Laboratory data

| formula | unit-cell volume, measured |
|---|---|
| Ce2In5Au3 (Pmn21, Z = 8, diffraction) | 1843 Å³, or 23.03 Å³ per atom |
| SrV3O7 (Pmmn, Z = 2, 100 K, diffraction) | 294.3 Å³, or 13.38 Å³ per atom |
| H10C2SO3 (P21/c, 64 atoms per cell, 175 K, diffraction) | 615.7 Å³, or 9.62 Å³ per atom |
| NiTeO3 (Pnma, Z = 4, neutron powder diffraction) | 233.1 Å³, or 11.66 Å³ per atom |
| NpFe2 (C15 Laves (MgCu2 type), Fd-3m, Z = 8) | 364 Å³, or 15.17 Å³ per atom |
| CoSi (FeSi type (B20), P213, 8 atoms per cell) | 87.53 Å³, or 10.94 Å³ per atom |
| SrAg2Sn2 (I4/mmm, 10 atoms per cell, diffraction) | 255.8 Å³, or 25.58 Å³ per atom |
| VH18CS2N3O14 (P31m, Z = 3, 295 K, diffraction) | 1091 Å³, or 9.33 Å³ per atom |